Simulation summary

With r2SCAN+U, we obtain for ZnFe5O8 in P222_1 an E_f of -1.67 eV per atom.

With r2SCAN meta-GGA, we obtain for RbCd(NO2)3 in C2 an E_f of -0.65 eV per atom.

With r2SCAN meta-GGA, we obtain for Cs2PoSeS in Imm2 a crystallographic density D_x of 5.24 g/cm3, a decomposition energy ΔE_d (compound minus competing phases) of 2 meV/atom and a cohesive energy of 2.81 eV per atom.

With r2SCAN meta-GGA, we obtain for NaCo3CrS5 in R-3m a crystallographic density D_x of 3.80 g/cm3, a decomposition energy ΔE_d (compound minus competing phases) of 36 meV/atom and a cohesive energy of 4.13 eV per atom.

With r2SCAN+rVV10, we obtain for Sc2O2S in P6_3/mmc a net spin moment of 0.00 μB/atom.

With PET-MAD-S 1.6+D3(BJ) (machine-learned potential), we obtain for B2NP in Amm2 a modulus of rigidity (Hill average) of 91.15 GPa, an isotropic Young's modulus in the Voigt–Reuss–Hill (VRH) scheme of 232.6 GPa, a Poisson's ratio (Voigt–Reuss–Hill average) of 0.276, an isotropic aggregate V_P of 10.57 km/s, a speed of sound (shear waves, polycrystal) of 5.878 km/s and an elastic Debye temperature θ_D of 890.6 K.

Calculations on the (11-20) surface of CuPt-ordered GaAlAs2 in R3m (8.1 Å film) with r2SCAN meta-GGA yield a calculated E_gap of 1.43 eV.

Calculations on Na3NbO4 in I-42m with r2SCAN meta-GGA yield a net spin moment of 0.00 μB/atom.

With RPBE, we obtain for TiRuAgAl in I-4m2 a calculated E_gap of 0.00 eV.

Calculations on ordered Ta0.25Nb0.75 in Fm-3m with DFT (PBE) yield an incompressibility of 176 GPa.

Calculations on Al2PSb in P-4m2 with PBEsol on HSE06 bands + spin-orbit coupling yield a μ_h in the basal plane at room temperature of 763.6 cm2/V·s, a 300 K hole mobility along the crystallographic c axis of 435.2 cm2/V·s, a hole mobility along the stress direction at room temperature of 435.2 cm2/V·s and a mean transverse hole mobility μ_h (⊥ loading axis, T = 300 K) of 763.6 cm2/V·s.

Calculations on Ba2NbSnO6 in P4/mmm with MACE-MPA-0 (machine-learned potential) yield a lowest q = 0 optical phonon frequency ν_opt (minus sign if imaginary) of 48.88 cm⁻¹.

With DFT (PBEsol), we obtain for YGaN2 in P3m1 a calculated E_gap of 0.93 eV.

Calculations on CaCl2F8 in I422 with r2SCAN meta-GGA yield a maximum phonon frequency ω_max at the Gamma point (no NAC) of 529 cm⁻¹, a frequency of the most intense Raman mode in the 120–400 cm⁻¹ range of 398 cm⁻¹, a dS/dΩ of the strongest Raman line within 120–400 cm⁻¹ of 265.2 10⁻⁹ per cm and steradian, a differential Raman cross-section per unit volume summed over all non-LO lines between 120 and 400 cm⁻¹ of 538.4 10⁻⁹ per cm and steradian and a fraction of the full spectrum's integrated Raman intensity due to the strongest line from 120 to 400 cm⁻¹ of 24 %.

Calculations on CsAlF3 in I4mm with r2SCAN meta-GGA yield a net spin moment of 0.00 μB/atom.

With DFT (PBEsol), we obtain for a neutral vacancy on the Hf sublattice (V_Hf) (site 1 of 2) in Hf2ZrTiN4 in R3m (periodic cell with 32 atoms) an average nearest-neighbor outward relaxation at the defect site of 0.077 angstrom and a largest displacement of a host atom of 0.111 angstrom.

Calculations on Zr5CuSb3 in P6_3/mcm with r2SCAN+rVV10 yield an E_f of -0.80 eV per atom.

With rev-vdW-DF2, we obtain for LiPO2F2 in C2/m an exfoliation energy (E_exf) of 8.0 meV/Å².

With DFT (PBEsol), we obtain for A15 V3Ge in Pm-3n an electronic density of states near the Fermi level (within about 0.2 eV) of 1.464 states/eV per atom.

With r2SCAN+rVV10, we obtain for UB2O6 in Fmm2 an average volume per atom of 16.5 Å3/atom. In experiments on UB2O6 (C2), the volume is 12.88 Å³/atom (296 K, diffraction).

With DD-r2SCANH, we obtain for KH4BO4 in I-4 a calculated E_gap of 10.19 eV.

With r2SCANh, we obtain for ordered Na0.25Li0.75Br in Pm-3m (remark: doubtful: it includes the strain energy of another functional's geometry) a formation energy referenced to the Fm-3m phases of NaBr and LiBr of 20.98 meV/atom.

Calculations on 2H-PbI2 (start: r²SCAN) with G0W0@r2SCAN yield a minimum direct band gap E_g (G0W0 on r2SCAN) of 3.46 eV and a r2SCAN-based G0W0 direct–fundamental gap difference of 0.00 eV. Experimentally, PbI2 (P-3m1) has a band gap of 2.3 eV.

Calculations on Be in P6_3/mmc (P = 10 GPa) with DFT (PBEsol) yield a volumetric strain of -6.910 %.